GGA-PBEsol gives MgCa$_3$O in Pm$\bar{3}$m, No. 221 (remark: doubtful) a mean linear thermal expansivity at room temperature of 21.58 10⁻⁶/K, a Gruneisen gamma at room temperature of 1.715 and a C$_p$(300 K) of 123.10 J/(mol K).

GGA-PBEsol gives bcc strontium (Sr) a mean linear thermal expansivity at room temperature of 26.42 10⁻⁶/K, a Gruneisen gamma at room temperature of 1.229, a C$_p$(300 K) of 26.30 J/(mol K) and an entropy S at T = 298.15 K of 54.80 J/(mol K). Measurements on Sr (Fm-3m) find a Grüneisen parameter of 0.93. Measurements on Sr (fcc, Fm-3m) find a linear thermal expansion coefficient of 22.5 10⁻⁶/K (293 K). Measurements on Sr (α, Fm-3m) find a heat capacity of 26.4 J/(mol K) (300 K) and a standard entropy of 52.3 J/(mol K) (298 K).

PET-OMAD-S (machine-learned potential) predicts that Mg$_4$AsPN$_6$ in Cm, No. 8 has a mean linear thermal expansivity at room temperature of 4.386 10⁻⁶/K, a Gruneisen gamma at room temperature of 0.760, a C$_p$(300 K) of 202.6 J/(mol K) and an entropy S at T = 298.15 K of 165.4 J/(mol K).

r²SCAN gives TiGa3N4 in Pm-3m a mean linear thermal expansivity at room temperature of 11.28 10⁻⁶/K, a Gruneisen gamma at room temperature of 2.265, a C$_p$(300 K) of 164.24 J/(mol K) and an entropy S at T = 298.15 K of 156.08 J/(mol K).

PET-OMAD-S (machine-learned potential) gives MgAgAs-type PtTiGe a mean linear thermal expansivity at room temperature of 7.388 10⁻⁶/K, a Gruneisen gamma at room temperature of 1.564, a C$_p$(300 K) of 70.14 J/(mol K) and an entropy S at T = 298.15 K of 93.00 J/(mol K).

PET-OMAD-S (machine-learned potential) predicts that L12 Ni3Sn in Pm-3m has a mean linear thermal expansivity at room temperature of 11.29 10⁻⁶/K, a Gruneisen gamma at room temperature of 1.881, a C$_p$(300 K) of 95.44 J/(mol K) and an entropy S at T = 298.15 K of 123.68 J/(mol K). Experimentally, Ni3Sn (P63/mmc) has a heat capacity of 23.84 cal/(mol K) (300 K). Experimentally, Ni3Sn (β') has a standard entropy of 131.4 J/(mol K) (298 K).

PET-OMAD-S (machine-learned potential) gives A15 PtNb$_3$ in Pm$\bar{3}$n, No. 223 a mean linear thermal expansivity at room temperature of 7.454 10⁻⁶/K, a Gruneisen gamma at room temperature of 1.872, a C$_p$(300 K) of 97.20 J/(mol K) and an entropy S at T = 298.15 K of 148.80 J/(mol K).

GGA-PBEsol gives MgGePN in I2$_1$2$_1$2$_1$, No. 24 a mean linear thermal expansivity at room temperature of 4.319 10⁻⁶/K, a Gruneisen gamma at room temperature of 0.530, a C$_p$(300 K) of 81.16 J/(mol K) and an entropy S at T = 298.15 K of 86.28 J/(mol K).

PET-OMAD-S (machine-learned potential) gives scheelite-type strontium molybdate(VI) (SrMoO4) in I4$_1$/a, No. 88 a mean linear thermal expansivity at room temperature of 12.52 10⁻⁶/K, a Gruneisen gamma at room temperature of 1.157, a C$_p$(300 K) of 117.24 J/(mol K) and an entropy S at T = 298.15 K of 138.12 J/(mol K). In experiments on it, the linear thermal expansion coefficient is 11.5 10⁻⁶/K (powder, 298 to 1273 K, high-temperature X-ray diffraction), the Grüneisen parameter is 1.034 (Hill average from single-crystal elastic constants, ultrasonic pulse), the heat capacity is 117.1 J/(mol K) (298 K) and the standard entropy is 128.9 J/(mol K) (tetragonal, 298 K).

PET-OMAD-S (machine-learned potential) predicts that L12 Pd3Sn in Pm-3m (remark: doubtful: differences from other cells or methods may come from unequal k-meshes, smearings or other settings) has a mean linear thermal expansivity at room temperature of 12.93 10⁻⁶/K, a Gruneisen gamma at room temperature of 2.482, a C$_p$(300 K) of 99.04 J/(mol K) and an entropy S at T = 298.15 K of 152.40 J/(mol K). In the lab, it shows a linear thermal expansion coefficient of 12.8 10⁻⁶/K (293 K).

GGA-PBEsol predicts that chalcopyrite copper aluminium ditelluride (CuAlTe2) has a mean linear thermal expansivity at room temperature of 6.791 10⁻⁶/K, a Gruneisen gamma at room temperature of 0.814, a C$_p$(300 K) of 94.20 J/(mol K) and an entropy S at T = 298.15 K of 150.48 J/(mol K). Experiment gives CuAlTe2 (I-42d) a linear thermal expansion coefficient of 9.13 10⁻⁶/K (chalcopyrite, powder, 298 K, average over directions, (2a+c)/3, X-ray diffraction).

GGA-PBEsol gives ScNi2Si2 in Fmmm a mean linear thermal expansivity at room temperature of 9.771 10⁻⁶/K, a Gruneisen gamma at room temperature of 1.665, a C$_p$(300 K) of 112.40 J/(mol K) and an entropy S at T = 298.15 K of 121.70 J/(mol K).

PET-OMAD-S (machine-learned potential) gives Nb3Sb in Pm-3n a mean linear thermal expansivity at room temperature of 8.024 10⁻⁶/K, a Gruneisen gamma at room temperature of 1.825, a C$_p$(300 K) of 95.96 J/(mol K) and an entropy S at T = 298.15 K of 131.72 J/(mol K). In the lab, Nb0.75Sb0.25 (alloy, Pm-3n) shows a heat capacity of 24.45 J/(mol K) (300 K, heat-pulse calorimetry).

PET-OMAD-S (machine-learned potential) predicts that Al$_6$As$_5$N in P31m, No. 157 has a mean linear thermal expansivity at room temperature of 4.619 10⁻⁶/K, a Gruneisen gamma at room temperature of 0.630, a C$_p$(300 K) of 256.7 J/(mol K) and an entropy S at T = 298.15 K of 304.9 J/(mol K).

PET-OMAD-S (machine-learned potential) gives IrCuY$_2$ in P4/mmm, No. 123 a mean linear thermal expansivity at room temperature of 11.56 10⁻⁶/K, a Gruneisen gamma at room temperature of 1.747, a C$_p$(300 K) of 98.52 J/(mol K) and an entropy S at T = 298.15 K of 163.40 J/(mol K).

PET-OMAD-S (machine-learned potential) gives BeSiP2 in I-42d a mean linear thermal expansivity at room temperature of 3.058 10⁻⁶/K, a Gruneisen gamma at room temperature of 0.453, a C$_p$(300 K) of 75.36 J/(mol K) and an entropy S at T = 298.15 K of 68.96 J/(mol K).

r²SCAN predicts that KSiH3 in P21/m (remark: doubtful) has a mean linear thermal expansivity at room temperature of 59.31 10⁻⁶/K, a Gruneisen gamma at room temperature of 1.557, a C$_p$(300 K) of 78.60 J/(mol K) and an entropy S at T = 298.15 K of 97.30 J/(mol K).

PET-OMAD-S (machine-learned potential) gives GaB$_3$N$_4$ in P$\bar{4}$3m, No. 215 a mean linear thermal expansivity at room temperature of 2.763 10⁻⁶/K, a Gruneisen gamma at room temperature of 0.930, a C$_p$(300 K) of 94.40 J/(mol K) and an entropy S at T = 298.15 K of 55.016 J/(mol K).

r²SCAN predicts that Ga$_2$AgCuO$_4$ in P2/m, No. 10 has a mean linear thermal expansivity at room temperature of 6.948 10⁻⁶/K, a Gruneisen gamma at room temperature of 1.186, a C$_p$(300 K) of 157.28 J/(mol K) and an entropy S at T = 298.15 K of 173.60 J/(mol K).

r²SCAN gives cadmium diphosphide (CdP$_2$) in I4$_1$22, No. 98 a mean linear thermal expansivity at room temperature of 8.243 10⁻⁶/K, a Gruneisen gamma at room temperature of 0.795, a C$_p$(300 K) of 66.27 J/(mol K) and an entropy S at T = 298.15 K of 89.31 J/(mol K). Experiment gives CdP2 (P43212) a heat capacity of 68.19 J/(mol K) (300 K).

PET-OMAD-S (machine-learned potential) predicts that rutile germanium(IV) oxide (GeO2) has a mean linear thermal expansivity at room temperature of 5.539 10⁻⁶/K, a Gruneisen gamma at room temperature of 1.195, a C$_p$(300 K) of 52.53 J/(mol K) and an entropy S at T = 298.15 K of 42.69 J/(mol K). Experimentally, it has a linear thermal expansion coefficient of 4.51 10⁻⁶/K (tetragonal, 300 K, directional average), a Grüneisen parameter of 1.166 (rutile, 293 K, thermal, from Hill average bulk modulus, ultrasonic pulse), a heat capacity of 50.166 J/(mol K) (tetragonal, 298 K) and a standard entropy of 9.5 cal/(mol K) (tetragonal, 298 K).

PET-OMAD-S (machine-learned potential) predicts that CaInPd2 in P4/mmm has a mean linear thermal expansivity at room temperature of 18.73 10⁻⁶/K, a Gruneisen gamma at room temperature of 2.362, a C$_p$(300 K) of 100.20 J/(mol K) and an entropy S at T = 298.15 K of 166.72 J/(mol K).

GGA-PBEsol gives CsCl-type RuAl a mean linear thermal expansivity at room temperature of 7.869 10⁻⁶/K, a Gruneisen gamma at room temperature of 1.822, a C$_p$(300 K) of 45.88 J/(mol K) and an entropy S at T = 298.15 K of 51.04 J/(mol K).

r²SCAN predicts that TiHf$_2$SiO$_8$ in I$\bar{4}$m2, No. 119 has a mean linear thermal expansivity at room temperature of 2.839 10⁻⁶/K, a Gruneisen gamma at room temperature of 0.752, a C$_p$(300 K) of 211.8 J/(mol K) and an entropy S at T = 298.15 K of 208.3 J/(mol K).

r²SCAN gives Nb6RhPt in Pm-3 a mean linear thermal expansivity at room temperature of 6.029 10⁻⁶/K, a Gruneisen gamma at room temperature of 1.655, a C$_p$(300 K) of 196.56 J/(mol K) and an entropy S at T = 298.15 K of 276.56 J/(mol K).

PET-OMAD-S (machine-learned potential) gives RuPt3 in Pm-3m a mean linear thermal expansivity at room temperature of 8.243 10⁻⁶/K, a Gruneisen gamma at room temperature of 2.525, a C$_p$(300 K) of 97.72 J/(mol K) and an entropy S at T = 298.15 K of 146.20 J/(mol K).

GGA-PBEsol gives thortveitite (Sc2Si2O7) in C2/m a mean linear thermal expansivity at room temperature of 1.952 10⁻⁶/K, a Gruneisen gamma at room temperature of 0.397, a C$_p$(300 K) of 185.0 J/(mol K) and an entropy S at T = 298.15 K of 165.1 J/(mol K). Measurements on it find a linear thermal expansion coefficient of 5.37 10⁻⁶/K (ceramic, 298 to 1723 K).

r²SCAN predicts that L10 CuPd in P4/mmm, No. 123 has a mean linear thermal expansivity at room temperature of 13.11 10⁻⁶/K, a Gruneisen gamma at room temperature of 2.267, a C$_p$(300 K) of 49.54 J/(mol K) and an entropy S at T = 298.15 K of 71.12 J/(mol K).

PET-OMAD-S (machine-learned potential) gives Ru in Fm-3m a mean linear thermal expansivity at room temperature of 7.383 10⁻⁶/K, a Gruneisen gamma at room temperature of 2.480, a C$_p$(300 K) of 23.89 J/(mol K) and an entropy S at T = 298.15 K of 30.33 J/(mol K). In the lab, Ru (P63/mmc) shows a heat capacity of 25 J/(mol K) (291 K). In the lab, Ru (hcp, P63/mmc) shows a linear thermal expansion coefficient of 6.4 10⁻⁶/K and a standard entropy of 28.53 J/(mol K) (298 K).

r²SCAN predicts that Cd$_2$MgC$_3$N$_6$ in C2/m, No. 12 has a mean linear thermal expansivity at room temperature of 10.06 10⁻⁶/K, a Gruneisen gamma at room temperature of 1.242, a C$_p$(300 K) of 205.3 J/(mol K) and an entropy S at T = 298.15 K of 222.1 J/(mol K).

GGA-PBEsol gives NaCl-type caesium bromide (CsBr) a mean linear thermal expansivity at room temperature of 38.15 10⁻⁶/K, a Gruneisen gamma at room temperature of 1.641, a C$_p$(300 K) of 52.32 J/(mol K) and an entropy S at T = 298.15 K of 116.90 J/(mol K). In the lab, CsBr (CsCl structure, Pm-3m) shows a Grüneisen parameter of 1.93 (298 K, thermal expansion data). In the lab, CsBr (Pm-3m) shows a standard entropy of 113.1 J/(mol K) (298.15 K, evaluated compilation). In the lab, CsBr (cubic, Pm-3m) shows a linear thermal expansion coefficient of 47 10⁻⁶/K (273 K) and a heat capacity of 51.76 J/(mol K).

r²SCAN predicts that 2H-copper(I) gallium oxide (CuGaO2) in P6$_3$/mmc, No. 194 has a mean linear thermal expansivity at room temperature of 6.200 10⁻⁶/K, a linear thermal expansion coefficient perpendicular to the c axis at room temperature of 8.287 10⁻⁶/K, an α$_c$ at room temperature of 2.027 10⁻⁶/K, a Gruneisen gamma at room temperature of 1.065, a C$_p$(300 K) of 77.08 J/(mol K) and an entropy S at T = 298.15 K of 82.00 J/(mol K). In experiments on CuGaO2 (R-3m), the standard entropy is 83.3 J/(mol K) (298 K).